DFT results

r2SCAN+rVV10 run on Cs3CdIn3Br8 [R-3m] finished: average volume per atom = 42 Å3/atom
r2SCAN+rVV10 run on Na₂HgIn [F4̄3m] finished: average volume per atom = 23 Å3/atom
DFT-LDA run on ordered Sn₀.₅Si₀.₅O₂ [I4̄] finished: average volume per atom = 17 Å3/atom
DFT-LDA run on Na₂Ga₂SSe₃ [R3m] finished: average volume per atom = 24 Å3/atom
r2SCAN+rVV10 run on Fr6OTe2 [P-3m1] finished: average volume per atom = 44 Å3/atom
r²SCAN run on AgZn₂AlSe₄ [Pm] finished: average volume per atom = 24 Å3/atom
GGA-PBEsol run on Fe₆GaGe [P4/mmm] finished: average volume per atom = 12 Å3/atom
r²SCAN run on Mo5Cr4 [I4/mmm] finished: average volume per atom = 14 Å3/atom
r2SCAN+rVV10 run on Ba8Sb4OF2 [I4/mmm] finished: average volume per atom = 34 Å3/atom
rVV10 run on YLuTa₂S₈ [P2/m], (1+1) SL finished: average volume per atom = 23 Å3/atom
rVV10 run on SiS [Cmc2₁], ε_biax = +2% in the (010) plane finished: average volume per atom = 23 Å3/atom
r²SCAN run on Mg₂Hf₂(CN₂)₃N₂ [R3̄m] finished: average volume per atom = 12 Å3/atom
r²SCAN run on MnAu2 [I4/mmm] finished: average volume per atom = 17 Å3/atom
r2SCAN+rVV10 run on Sr₅Mn₅O₁₃ [P4/m] finished: average volume per atom = 12 Å3/atom [expt.: volume = 12.29 Å³/atom (293 K, diffraction)]
HSE run on NaVBr6 [F-43m] finished: average volume per atom = 34 Å3/atom
GGA-PBEsol run on ordered Sn₁.₅Ge₀.₅C [I4̄m2] finished: average volume per atom = 20 Å3/atom
MACE-MPA-0 (machine-learned potential) run on Li3Ag3Sb2O8 [R3] finished: average volume per atom = 14 Å3/atom
r²SCAN run on Ba₂ZnSeO₆ [Fm3̄m] finished: average volume per atom = 13 Å3/atom
DFT-LDA run on Cd₄Mg₂SeTe₅ [Cm] finished: average volume per atom = 32 Å3/atom
r2SCAN+U+rVV10 run on Na₂BaMnI₆ [R3] finished: average volume per atom = 39 Å3/atom
PET-MAD-S 1.6 (machine-learned potential) run on AgRb₂GaF₆ [P3̄m1] finished: average volume per atom = 18 Å3/atom
r2SCAN+rVV10 run on In₃Se₂S₂ [C2/m] finished: average volume per atom = 28 Å3/atom
vdW-DF2 run on Zr₃PdPt₂Zn₃In₃ [Imm2], P = 5 GPa finished: average volume per atom = 19 Å3/atom
GGA-PBEsol run on Cs₄KCuO₂S [P4/mmm] finished: average volume per atom = 32 Å3/atom